1. LaMnSbO₆ (P312): HSE06 high-frequency relative permittivity 4.28, refractive index n 2.07, birefringence 0.187, reflectance in the transparent region below the gap 0.121, clamped-ion polarisability 14.8 Å³ per formula unit
2. Nb2V2Si4As3P (I4mm): PBEsol+DMFT maximum PM-phase persistent d-shell moment 0.127 μB, largest unscreened (instantaneous) d-shell local moment 1.796 μB, quasiparticle mass renormalisation 1.112
3. Ba12Cl5F19 (P-62m): r2SCAN longitudinal e_max 0.08 C/m2, longitudinal d_max 1.8 pC/N, highest shear-mode piezoelectric charge coefficient 3.6 pC/N, unsigned hydrostatic piezo coefficient dh 0.0 pC/N, longitudinal piezoelectric g constant maximised over direction 21.9 mV m/N, largest squared electromechanical coupling coefficient for thickness vibration 0.1 %
4. CePd6Bi (P4/mmm): r2SCAN electric field gradient Vzz at Bi 11.3 ×10²¹ V/m², bismuth electric field gradient (EFG) asymmetry parameter 0.00, magnitude of e²qQ/h at the Bi site 115 MHz, maximum bismuth nuclear quadrupole resonance (NQR) frequency 19.2 MHz
5. LaScZn₁₇ (R3m): r2SCAN elastic shear modulus 59.3 GPa, modulus of elasticity 147 GPa, Poisson's coefficient ν 0.24, density 7.26 g/cm^3, incompressibility K 92.5 GPa, universal anisotropic index 0.03
6. FeNi₃S₄ (P4̄3m), (001)-plane biaxial strain: +3%: PBEsol strain energy 9.999 meV atom⁻¹, average in-plane stress (tensile positive) 3.460 GPa
7. Ag₃FeV₂O₈ (C2/c): PBEsol+DMFT at 600 K magnetic-ion contribution to the states at the poorer edge of the DMFT gap (0 if there is no gap or a wide band sets it) 1 %
8. MgZnSi₂P₄ (I4̄): r2SCAN gravimetric heat capacity (T = 300 K) 0.619 kJ/(kg K)
9. YInN (P3m1), SL with (m, n) = (2, 2): PBEsol heat of formation -0.69 eV/atom
10. RuRh₄Pt₅ (P4/mmm): r2SCAN Im ε_inter at ħω = 0.5 eV 161, Im ε_inter at ħω = 0.75 eV 82, Im ε_inter at ħω = 1 eV 58, Im ε_inter at ħω = 1.25 eV 47, Im ε_inter at ħω = 1.5 eV 38, Im ε_inter at ħω = 2 eV 26
11. Hf2Au4Cd3 (P-3m1): HSE06 heat of formation -0.32 eV/atom
12. CsGdCdSe₃ (Cmcm): B3LYP a 4.400 Å, b 16.596 Å, cell length c 11.502 Å [observed: a = 4.278, b = 15.832, c = 11.155 Å (153 K, diffraction, on the paper's own axes)]